{"compound": "MgGa4", "space_group": "I4/mmm", "method": "r²SCAN", "unscreened Drude plasma energy [eV]": 7.08, "lowest unscreened intraband plasma energy over electric-field directions [eV]": 4.98, "energy of the lowest plasmon mode [eV]": 13.67, "−Re(ε)/Im(ε) at a wavelength of 633 nm": 0.10, "solar absorptance of an opaque sample [%]": 27, "light transmittance τ_v of a 10 nm layer [%]": 7}
{"compound": "α-strontium metatantalate", "system": "at 300 kelvin", "method": "r²SCAN", "κ_L [W/mK]": 5.1, "κ_lat without phonon-isotope scattering [W/mK]": 5.2, "lattice thermal conductivity of a polycrystal with 100 nm grains [W/mK]": 4.0, "thermal diffusivity α (lattice only) [mm²/s]": 2.1, "constant-volume heat capacity [MJ/(m³ K)]": 2.42, "heat-capacity-weighted phonon–phonon linewidth in per cent of frequency": 2.0}
{"compound": "Ca3WO6", "space_group": "P21/c", "method": "a hybrid's calculation of manganese's light (HSE06 ΔSCF on r2SCAN+U's structure, scaled to measurement)", "emission energy E_em of Mn²⁺ [eV]": 1.79}
{"compound": "Ga2Al2N3P", "space_group": "Cmm2", "method": "r²SCAN", "lattice parameter a [Å]": 6.611, "cell parameter along the b axis [Å]": 6.704, "length of lattice vector c [Å]": 4.683, "ρ [g/cc]": 4.263, "average nearest-neighbour interatomic distance [Å]": 1.994}
{"compound": "La4Sc", "space_group": "R-3m", "method": "r²SCAN", "mean La Bader volume [Å³]": 36.5, "mean Sc Bader volume [Å³]": 30.4}
{"compound": "Sc5Se5S2", "space_group": "C2/m", "method": "r²SCAN", "CIELAB lightness L*": 61, "a* value": -1, "CIE 1976 b* coordinate": -11, "chroma C*": 11}
{"compound": "Co(C2H8N2)(C2O4)", "space_group": "P-1", "method": "r2SCAN+rVV10", "electron occupation of the 2p subshell per carbon atom": 2.2, "barycentre of the filled part of the C 2p band referenced to the valence band edge E_v [eV]": -6.38, "electron occupation of the 2p subshell per oxygen atom": 4.7, "barycentre of the filled part of the O 2p band referenced to the valence band edge E_v [eV]": -5.00}
{"compound": "PuF4 (plutonium(IV) fluoride)", "space_group": "Fmmm", "method": "r2SCAN+rVV10", "nearest-neighbour bond length d(Pu–F) [Å]": 2.17}
{"compound": "Au5CdAl2", "space_group": "Immm", "method": "r²SCAN", "imaginary dielectric function ε_2 (interband only) at 3 eV": 9.1, "imaginary dielectric function ε_2 (interband only) at 5 eV": 3.9}
{"compound": "magnesium metasilicate post-perovskite", "system": "[010] axis strained uniaxially by +1%", "method": "r²SCAN", "lattice parameter a [Å]": 2.684, "cell parameter along the b axis [Å]": 9.184, "length of lattice vector c [Å]": 6.643, "ρ [g/cc]": 4.072, "average nearest-neighbour interatomic distance [Å]": 1.846, "shortest Si–neighbor distance in the first coordination shell [Å]": 1.790, "experimental value": "unstrained MgSiO3 (phase not stated): density 3.28 g/cm³"}
{"compound": "amorphous Mg0.6Al0.4O1.2/3C-SiC interface", "method": "dielectric-dependent PBE0", "remark": "a learned potential made the glass; this method failed its lab check", "calculated E_g of the dielectric [eV]": 6.399}
{"compound": "Ga7Te10", "space_group": "R32", "system": "mobile holes (h⁺)", "method": "r2SCAN+SOC", "remark": "The undoped crystal's own electrons and holes change the coefficient by 10 μV/K or more up to 10¹⁹ per cm³ at 900 K, and the second set's often at heavier doping and lower temperature too. Those values hang on the gap, and on giving electrons and holes the same relaxation time. r2SCAN usually makes a gap too narrow. In the DFT code and without spin-orbit coupling, HSE06 gives these bands a gap of 1.58 eV", "thermopower S with 1e+18 carriers/cm³ at 900 K [uV/K]": 177, "thermopower S with 1e+19 carriers/cm³ at 900 K [uV/K]": 465, "thermopower S with 1e+20 carriers/cm³ at 900 K [uV/K]": 279, "thermopower S with 1e+21 carriers/cm³ at 900 K [uV/K]": 82}
{"compound": "Ti3O3N2", "space_group": "Cm", "system": "sulfur substitutional on nitrogen (S(N)), position 2a, x/a = 0.82, y/b = 0, z/c = 0.06", "method": "r2SCAN with HSE06 band edges", "remark": "further charges may be stable", "(0/1+) CTL above the VBM [eV]": 2.96, "donor ionization energy (0/1+) [eV]": 0.01}
{"compound": "La2CoHfO6", "space_group": "P2_1/c", "method": "r2SCAN+U", "average spin moment per Co atom including induced moments [Bohr magnetons]": 3}
{"compound": "RbBiCuBr6", "space_group": "P1", "method": "r2SCAN+U+rVV10", "mean Rb Bader volume [Å³]": 29.6, "mean Bi Bader volume [Å³]": 22.3, "mean Cu Bader volume [Å³]": 12.9, "mean Br Bader volume [Å³]": 39.7}
{"compound": "BaFe2Se3", "space_group": "Pnma", "method": "MS2", "Fe spin moment [Bohr magnetons]": 3.01, "experimental value": "ordered moment 2.8 μB (orthorhombic Pnma, powder, for Fe, neutron scattering)"}
{"compound": "Zr4PtZn3", "space_group": "Pmm2", "method": "r²SCAN", "electron occupation of the 4d subshell per zirconium atom": 3.3, "occupied Zr 4d band center relative to the Fermi level [eV]": -1.73, "electron occupation of the 5d subshell per platinum atom": 8.9, "occupied Pt 5d band center relative to the Fermi level [eV]": -4.19, "electron occupation of the 3d subshell per zinc atom": 9.9, "occupied Zn 3d band center relative to the Fermi level [eV]": -7.25}
{"compound": "PdB2O4", "space_group": "I-42d", "method": "r2SCAN+SOC", "remark": "The undoped crystal's own electrons and holes change the coefficient by 10 μV/K or more up to 10¹⁹ per cm³ at 900 K, and the second set's often at heavier doping and lower temperature too. Those values hang on the gap, and on giving electrons and holes the same relaxation time. r2SCAN usually makes a gap too narrow. HSE06 gives these bands a gap of 2.92 eV; The holes are so heavy that they may hop rather than move in bands, which the calculation assumes", "undoped thermopower at 600 K with ∇T along a [uV/K]": -850, "undoped thermopower at 900 K with ∇T along a [uV/K]": -624, "thermoelectric power of the undoped crystal parallel to the c axis at 600 K [uV/K]": -20}
{"compound": "ordered Mg0.75Cd0.25Se", "space_group": "P-43m", "system": "n-type carriers", "method": "HSE06+SOC", "thermopower S with 1e+18 carriers/cm³ at 600 K [uV/K]": -372, "thermopower S with 1e+19 carriers/cm³ at 600 K [uV/K]": -185, "thermopower S with 1e+20 carriers/cm³ at 600 K [uV/K]": -58}
{"compound": "V6CoSi", "space_group": "Pm-3", "method": "r²SCAN", "V_zz at the V nucleus [×10²¹ V/m²]": 3.38, "asymmetry parameter of the electric field gradient at V": 0.76, "unsigned quadrupole coupling constant (QCC) of V [MHz]": 4.25, "highest V NQR frequency [MHz]": 0.855, "V_zz at the Co nucleus [×10²¹ V/m²]": 0.79, "asymmetry parameter of the electric field gradient at Co": 0.72}
{"compound": "beta-Ge3N4", "space_group": "P63/m", "system": "interstitial N", "method": "HSE", "remark": "further charges may be stable", "(1+/3+) CTL above the VBM [eV]": 0.80, "(1+/3+) CTL below the CBM [eV]": 2.90, "(0/1+) CTL above the VBM [eV]": 1.85, "donor ionization energy (0/1+) [eV]": 1.85, "acceptor ionization energy (1-/0) [eV]": 2.18, "(1-/0) CTL below the CBM [eV]": 1.52}
{"compound": "Ag6InSn", "space_group": "Cmmm", "system": "1 + 1 superlattice", "method": "PET-OMat-S (machine-learned potential)", "V/N [Å^3/atom]": 19.2}
{"compound": "AlTe (aluminium monotelluride)", "space_group": "R3m", "method": "rev-vdW-DF2", "V/N [Å^3/atom]": 31.4}
{"compound": "CaRh2O4", "space_group": "Pnma", "method": "r²SCAN", "elastic constant C44 [GPa]": 99.3, "elastic constant C55 [GPa]": 67.4, "elastic constant C66 [GPa]": 73.4}
{"compound": "Sn3GeTe4", "space_group": "Pm-3m", "method": "r2SCAN+rVV10", "ρ [g/cc]": 6.42, "energy relative to competing phases [meV atom⁻¹]": 35, "E_coh [eV/atom]": 3.25, "total DOS at the Fermi energy [per eV per atom]": 0.02}
{"compound": "In2GeS5", "space_group": "P1", "method": "GGA-PBEsol", "average electron effective mass [m0]": 0.25}
{"compound": "In2PbF4", "space_group": "I4/mmm", "method": "rVV10", "V/N [Å^3/atom]": 19.8}
{"compound": "Cs2Rh2NpS6", "space_group": "C2/m", "system": "Np-237 Moessbauer spectrometry", "method": "r2SCAN+rVV10", "Np Mössbauer shift δ (w.r.t. NpAl2) [mm/s]": -6}
{"compound": "Y2CoS", "space_group": "Cmcm", "method": "r²SCAN", "elastic constant C44 [GPa]": 46.0, "elastic constant C55 [GPa]": 74.5, "elastic constant C66 [GPa]": 42.3}
{"compound": "Cs2PdIrO6", "space_group": "P-3m1", "method": "r²SCAN", "unsigned quadrupole coupling constant (QCC) of O [MHz]": 6.09, "highest O NQR frequency [MHz]": 1.70}
{"compound": "V6O5F19", "space_group": "P1", "method": "r2SCAN+U+rVV10", "mean V Bader volume [Å³]": 6.4, "mean O Bader volume [Å³]": 13.4, "mean F Bader volume [Å³]": 13.2}
{"compound": "Y6Pt2C", "space_group": "C2/m", "system": "(101) surface", "method": "r²SCAN", "remark": "perhaps lowered by a distortion", "γ_surf [J m⁻²]": 0.98}